Calculated properties

Crystal & Space group & Case & Functional & Remark & Atomic volume [Å³ per atom] & experiment \\
\hline
GaBiS & C2/m & - & r2SCAN+D3(BJ) & - & 27.0 & - \\
C$_{18}$H$_{20}$CdN$_6$O$_8$ & P$\bar{1}$, No. 2 & - & r2SCAN+rVV10 & - & 8.8 & - \\
Ruddlesden–Popper antiperovskite Li$_7$O$_2$Br$_3$ & - & - & r²SCAN & - & 13.9 & volume = 14.66 Å³/atom (diffraction) \\
Zn$_2$P$_2$S$_6$ & P$\bar{1}$, No. 2 & - & r2SCAN+rVV10 & - & 21.0 & - \\
AtIBr$_2$ & Cmc2$_1$, No. 36 & pressurized to 4 GPa & HSE06+D3(BJ) & - & 30.4 & - \\
NbMoC2 & P-6 & - & PET-OMat-S (machine-learned potential) & - & 11.1 & - \\
Sr3Ag2Mg2P4 & P-3m1 & - & OFR2 & - & 22.8 & - \\
PtW$_3$ & Pm$\bar{3}$n, No. 223 & (001) in-plane biaxial strain of +2% & PET-OMAD-S (machine-learned potential) & - & 15.9 & - \\
Ti$_{11}$Ba$_4$O$_{26}$ & P1, No. 1 & - & r2SCAN+U & - & 13.1 & - \\
Hg2AsCl & Pmma & - & r2SCAN+rVV10 & - & 27.7 & - \\
Al$_2$ReLi & P4/mmm, No. 123 & - & r²SCAN & - & 14.4 & - \\
TiLaCaO$_4$ & Aem2, No. 39 & - & r2SCAN+U & - & 13.5 & - \\
2H-WTe$_2$ & - & (0001) in-plane biaxial strain of +2.4% & r2SCAN+rVV10 & - & 26.6 & - \\
GaLaBi$_2$O$_6$ & R3, No. 146 & - & MACE-MPA-0+D3(BJ) (machine-learned potential) & - & 14.8 & - \\
AlNa$_2$CsSb$_2$ & Ibam, No. 72 & - & r2SCAN+rVV10 & - & 33.7 & - \\
Au$_2$PtTi & P4/mmm, No. 123 & - & PET-OMat-S (machine-learned potential) & - & 16.7 & - \\
GaCdPd$_4$ & P1, No. 1 & - & PET-OMat-S (machine-learned potential) & - & 16.1 & - \\
Au$_3$RhMn$_4$ & I4/mmm, No. 139 & - & r²SCAN & not the ground state; doubtful: it relaxed to a cell whose proportions differ from the given one's by over 8% & 15.9 & - \\
SnPb$_2$S$_3$ & P$\bar{3}$m1, No. 164 & - & PBEsol & - & 25.0 & - \\
Pt$_5$Ir & P4/mmm, No. 123 & - & vdW-DF3-opt2 & - & 15.2 & - \\
C18H14Cl2N2Zn & P-1 & - & r2SCAN+rVV10 & - & 10.6 & - \\
Co2PdFe2 & C2/m & - & PET-OMat-S (machine-learned potential) & - & 12.3 & - \\
WO$_3$ & Pbcm, No. 57 & - & r²SCAN & - & 14.0 & WO3 (P21/c): volume = 13.22 Å³/atom (diffraction) \\
Bi$_2$O$_2$Te & I4/mmm, No. 139 & uniaxial strain ε = +0.5% along [110] & HSE06 & - & 20.1 & - \\